Simulation summary

r²SCAN+U and HSE06 gives MnAlW2O8 (#7) a strongest infrared line of 305 cm-1, a strongest infrared line's intensity of 1269 km/mol, a total infrared intensity of 13720 km/mol and a highest polar longitudinal frequency of 878 cm-1.

r2SCAN predicts that the LaPtO3(010) surface (#57) (terminated by LaO2 over Pt) has a moment within spheres of topmost atoms (Pt) of 0.41 μB.

r2SCAN gives Ca2Mg6Sn3 (#189) a plasma frequency of 2.56 eV, a rms Fermi velocity of 4.98 ×10⁵ m/s, a resistivity times mean free path of 39.8 ×10⁻¹⁶ Ω m², a lowest plasma frequency of 1.95 eV, a highest plasma frequency of 3.46 eV and a resistivity times mean free path along best axis of 23.4 ×10⁻¹⁶ Ω m².

r2SCAN predicts that orthorhombic perovskite SrNbO3 has a net moment of 0.00 μB/atom.

r2SCAN gives SrSnB2S6 (#148) an energy above hull of 85 meV/atom, a cohesive energy of 4.35 eV/atom, a density of 3.08 g/cm³ and a formation energy with spin-orbit coupling of -0.831 eV/atom.

Eliashberg theory (on r²SCAN's linear response, with PBEsol's spin-orbit correction) predicts that Ca4PdAu (#31) (spin-orbit: if heavy) has a superconducting temperature by isotropic Eliashberg theory in r2SCAN, with any correction for spin-orbit coupling of 0.0 K, a superconducting temperature by anisotropic Eliashberg theory in r2SCAN, with any correction for spin-orbit coupling of 0.0 K, an electron-phonon coupling λ in r2SCAN, with any correction for spin-orbit coupling of 0.36, a logarithmic mean energy of the phonons that couple in r2SCAN, with any correction for spin-orbit coupling of 6.8 meV, a Sommerfeld coefficient γ in r2SCAN, with any correction for spin-orbit coupling of 12.29 mJ/(mol K²) and a product of λ and the phonons' mean square energy of 40.5 meV².

r2SCAN gives Li5NbO5 (#12) a field gradient Vzz (Nb) of 7.99 ×10²¹ V/m², a field gradient's asymmetry (Nb) of 0.26, a quadrupole coupling size (Nb) of 61.8 MHz and a highest NQR line (Nb) of 10.2 MHz.

r2SCAN predicts that Ca2NiIrN2 (P42/mnm) has an interband ε2 (0.5 eV) of 24, an interband ε2 (0.75 eV) of 13, an interband ε2 (1 eV) of 19, an interband ε2 (1.25 eV) of 14, an interband ε2 (1.5 eV) of 9.6 and an interband ε2 (2 eV) of 6.1.

r²SCAN+rVV10 predicts that R-3m Al4C3(0001) on Amm2 BaTiO3(100) has a work of separation of 1.75 J/m², a shortest distance across of 1.89 Å and an interface dipole of -0.34 eV.

r2SCAN predicts that TiTaGaAl (#47) has a density of states within about 0.2 eV of the Fermi level of 0.495 states/eV per atom and a mean Fermi velocity of 5.517 10⁵ m/s.

r²SCAN+rVV10 predicts that RbSrVS4 (#11) has a volume of 27.1 Å³/atom.

In the lab, VPt (P4/mmm) shows a volume of 14.08 Å³/atom (diffraction). r2SCAN predicts that VPt (#51) has a volume of 14.3 Å³/atom.

r2SCAN predicts that ZrNiCd (#63) has a nearest neighbours (Ni–Ni) of 2.49 Å, a nearest neighbours (Ni–Cd) of 2.64 Å and a nearest neighbours (Zr–Ni) of 2.66 Å.

r2SCAN gives Y2HfS5 (#62) (at 600 K) a frequency below which heat is carried (50%) of 47 cm-1 and a frequency below which heat is carried (90%) of 131 cm-1.

HSE06 gives FeRh3Al2 (#123) (+3% uniaxial strain along [100]) a net moment of 0.76 μB/atom.

r²SCAN+rVV10 gives amorphous Si67N17H16 (at.%, 2.361 g/cc) (remark: a learned potential made the glass; this method failed its lab check; its conductivities tend to be low) a Allen-Feldman thermal conductivity (100 K) of 0.394 W/(m K), a Allen-Feldman thermal conductivity (150 K) of 0.531 W/(m K), a Allen-Feldman thermal conductivity (200 K) of 0.613 W/(m K), a Allen-Feldman thermal conductivity (250 K) of 0.664 W/(m K), a Allen-Feldman thermal conductivity (400 K) of 0.737 W/(m K) and a Allen-Feldman thermal conductivity (500 K) of 0.757 W/(m K).